formula  space group  system  method  result  experiment
In4SnSe8  R3m, rhombohedral  +3% uniaxial deformation along [1-100]  DFT-HSE06  calculated minimum direct energy gap 0.415 eV  -
CaY2Cu4Ga2  C2/m, monoclinic  -  DFT-r2SCAN  interband part of Im ε(ω) at a photon energy of 0.5 eV 71; interband part of Im ε(ω) at a photon energy of 0.75 eV 51; interband part of Im ε(ω) at a photon energy of 1 eV 44; interband part of Im ε(ω) at a photon energy of 1.25 eV 34; interband part of Im ε(ω) at a photon energy of 1.5 eV 26; interband part of Im ε(ω) at a photon energy of 2 eV 14  -
AuSn  P21/m, monoclinic  -  DFT-r2SCAN  min. optical phonon freq. at Γ (imag. as negative) 32.58 1/cm  -
P63mc InN(11-20) on I4/mcm RbN3(112)  -  -  r2SCAN+rVV10  W_sep 0.56 J m⁻²; shortest interatomic distance across the interface 2.37 Å; interface dipole 1.85 eV  -
Sc3RuIr2Al3  P-62m  -2.4% uniaxial strain along [0001]  DFT-r2SCAN  unit cell dimension a 7.384 Å; cell length c 3.155 Å; density 7.819 g cm⁻³; mean distance to the closest neighbouring atom 2.664 Å; shortest Sc–neighbor distance in the first coordination shell 2.773 Å; distance from Sc to its farthest first-shell neighbor 3.155 Å  -
Cs5KAsI3  P21, monoclinic  -  DFT-r2SCAN  magnetic moment per atom 0.00 μ_B/atom  -
Li3Sc2TiS6  C2/m  -  DFT-r2SCAN  largest spin magnetic moment in an atom-centered sphere 0.74 μ_B  -
CaYRhGa  Amm2, orthorhombic  -  DFT-r2SCAN  ⟨q_Bader⟩(Ca) 1.32 e; ⟨q_Bader⟩(Y) 1.55 e; ⟨q_Bader⟩(Rh) -1.88 e; ⟨q_Bader⟩(Ga) -0.99 e  -
Na2PbI4  Cmmm, orthorhombic  lead on the sodium site (Pb_Na)  r2SCAN+rVV10 with HSE06 band edges  ε(-1/-2) − E_v 3.04 eV; E_c − ε(-1/-2) 0.53 eV; ε(-2/-3) − E_v 3.54 eV; E_c − ε(-2/-3) 0.03 eV  -
Ca2Sn3O8  C2/m, monoclinic  electron carriers  r2SCAN + spin-orbit coupling  maximum power factor divided by relaxation time at 300 K 2.6 ×10¹⁰ W/(m K² s); maximum power factor divided by relaxation time at 600 K 7.1 ×10¹⁰ W/(m K² s); maximum power factor divided by relaxation time at 900 K 13 ×10¹⁰ W/(m K² s)  -
Ga2Si2O7  C2/m  -  DFT-r2SCAN  energy above the convex hull 60 meV/atom; cohesive energy (E_coh) 5.71 eV/atom; density 4.47 g cm⁻³  -
La2AlGe2  C2/c, monoclinic  -  DFT-r2SCAN  stiffness matrix element C44 48.4 GPa; stiffness matrix element C55 42.3 GPa; stiffness matrix element C66 37.3 GPa; stiffness matrix element C15 4.5 GPa; stiffness matrix element C25 -2.1 GPa; stiffness matrix element C35 3.9 GPa  -
C14H13N5O5  P-1  -  r2SCAN+rVV10  Bader volume averaged over C sites 9.1 Å^3; Bader volume averaged over H sites 5.9 Å^3; Bader volume averaged over O sites 17.3 Å^3; Bader volume averaged over N sites 11.8 Å^3  -
hcp Ti (10-11) surface  -  -  DFT-r2SCAN  workfunction 3.97 eV  Ti (P63/mmc): work function 4.33 eV
CoNi  P4/nmm, tetragonal  -  PBEsol+DMFT  largest paramagnetic-state d-shell local moment at long times 0.935 μ_B; maximum instantaneous local moment of a d shell 1.660 μ_B; m*/m_band 2.378  -
Tl3ZnCl5  I4/mcm, tetragonal  -  r2SCAN+rVV10 shifted to the HSE06 gap  direct optical absorption onset E_onset at 1 μm⁻¹ 4.12 eV; calculated energy difference ΔE (absorption onset minus band gap) 0.06 eV; direct optical absorption onset E_onset at 10 μm⁻¹ 4.67 eV; direct absorption coefficient at 589 nm 0.00 per μm; ideal solar cell efficiency for a 0.5 μm thick absorber with direct absorption only 0.0 %  -